DFT results

Task: estimate the PET-OMat-S (machine-learned potential) result for diamond (carbon) (uniaxial strain ∥ [110]: -1%).
Answer: κl,avg (300 K) 2286 W/(m·K) and lattice thermal conductivity (κxx + κyy + κzz)/3 at 300 K with one isotope per element 3232 W/(m·K)
In experiments on unstrained C (Fd-3m), the thermal conductivity is 2400 W/(m K) (single crystal, 295 K).

Q: What does r2SCAN give for cadmium diphosphide [I4122, no. 98]?
A: The κl,avg (300 K) is 5.492 W/(m·K), the lattice thermal conductivity perpendicular to the c axis at 300 K is 4.583 W/(m·K), the c-axis lattice thermal conductivity at 300 K is 7.309 W/(m·K) and the lattice thermal conductivity (κxx + κyy + κzz)/3 at 300 K with one isotope per element is 5.593 W/(m·K).
In the lab, CdP2 (P43212) shows a thermal conductivity of 15 W/(m K) (single crystal, 300 K).

Q: What does PET-OMat-S (machine-learned potential) give for In4N3P [P-43m, no. 215]?
A: The κl,avg (300 K) is 29.44 W/(m·K) and the lattice thermal conductivity (κxx + κyy + κzz)/3 at 300 K with one isotope per element is 29.55 W/(m·K).

Task: estimate the r2SCAN result for LiYOS [P4/nmm].
Answer: κl,avg (300 K) 9.862 W/(m·K), lattice thermal conductivity perpendicular to the c axis at 300 K 13.00 W/(m·K) and lattice thermal conductivity (κxx + κyy + κzz)/3 at 300 K with one isotope per element 10.05 W/(m·K)

Q: What does r2SCAN give for yttrium vanadate [I41/amd, no. 141]?
A: The κl,avg (300 K) is 9.338 W/(m·K), the lattice thermal conductivity perpendicular to the c axis at 300 K is 8.222 W/(m·K), the c-axis lattice thermal conductivity at 300 K is 11.57 W/(m·K) and the lattice thermal conductivity (κxx + κyy + κzz)/3 at 300 K with one isotope per element is 9.348 W/(m·K).
Experimentally, YVO4 (I41/amd) has a thermal conductivity of 7 W/(m K) (single crystal, along a, undoped, approximate literature average), a thermal conductivity of 8.9 W/(m K) (in the basal plane, 295 K, quasi-one-dimensional flash method) and a thermal conductivity of 12.1 W/(m K) (along c, 295 K, quasi-one-dimensional flash method).

Task: estimate the PET-OMat-S+D3(BJ) (machine-learned potential) result for 2H-tungsten(IV) selenide (+4.5% shear deformation between [11-20] and [0001]).
Answer: κl,avg (300 K) 32.73 W/(m·K), lattice thermal conductivity perpendicular to the c axis at 300 K 48.15 W/(m·K), c-axis lattice thermal conductivity at 300 K 1.890 W/(m·K) and lattice thermal conductivity (κxx + κyy + κzz)/3 at 300 K with one isotope per element 35.47 W/(m·K)
Experiment gives unstrained WSe2 (P63/mmc) a thermal conductivity of 40 W/(m K) (in the basal plane, 295 K, time-domain thermoreflectance) and a thermal conductivity of 2.2 W/(m K) (along c, 295 K, time-domain thermoreflectance).

Q: What does PET-OMat-S+D3(BJ) (machine-learned potential) give for lanthanum(III) sulfide [C2/c, no. 15]?
A: The κl,avg (300 K) is 2.485 W/(m·K) and the lattice thermal conductivity (κxx + κyy + κzz)/3 at 300 K with one isotope per element is 2.490 W/(m·K).
Measurements on La2S3 (γ, Th3P4-defect structure, I-43d) find a thermal conductivity of 2.3 W/(m K).

Task: estimate the PET-OMAD-S (machine-learned potential) result for ordered MgSn0.5Si0.5N2 [I-42m, no. 121] (10 GPa).
Answer: κl,avg (300 K) 53.34 W/(m·K), lattice thermal conductivity perpendicular to the c axis at 300 K 57.28 W/(m·K), c-axis lattice thermal conductivity at 300 K 45.46 W/(m·K) and lattice thermal conductivity (κxx + κyy + κzz)/3 at 300 K with one isotope per element 59.80 W/(m·K)

Task: estimate the r2SCAN result for α-beryllia (remark: doubtful).
Answer: κl,avg (300 K) 375.0 W/(m·K), c-axis lattice thermal conductivity at 300 K 371.2 W/(m·K) and lattice thermal conductivity (κxx + κyy + κzz)/3 at 300 K with one isotope per element 383.9 W/(m·K)
In experiments on BeO (P63mc), the thermal conductivity is 2.1 W/(cm K) (ceramic, 98% BeO) and the thermal conductivity is 2.5 W/(cm K) (approximate).

Q: What does r2SCAN give for ordered Ga0.2Al0.8N [R3m, no. 160] (8 GPa)?
A: The κl,avg (300 K) is 165.7 W/(m·K), the lattice thermal conductivity perpendicular to the c axis at 300 K is 211.1 W/(m·K) and the lattice thermal conductivity (κxx + κyy + κzz)/3 at 300 K with one isotope per element is 172.7 W/(m·K).

Q: What does PET-OMat-S+D3(BJ) (machine-learned potential) give for O4SbSc [Cmmm, no. 65] (uniaxial strain ∥ [010]: +1.6%)?
A: The κl,avg (300 K) is 26.07 W/(m·K) and the lattice thermal conductivity (κxx + κyy + κzz)/3 at 300 K with one isotope per element is 26.20 W/(m·K).

Task: estimate the PET-OMat-S (machine-learned potential) result for strontia [P63/mmc, no. 194].
Answer: κl,avg (300 K) 6.466 W/(m·K), lattice thermal conductivity perpendicular to the c axis at 300 K 6.044 W/(m·K), c-axis lattice thermal conductivity at 300 K 7.310 W/(m·K) and lattice thermal conductivity (κxx + κyy + κzz)/3 at 300 K with one isotope per element 6.483 W/(m·K)
When SrO (Fm-3m) is measured, the thermal conductivity is 12 W/(m K) (300 K) and the thermal conductivity is 10 W/(m K) (ceramic, 298 K).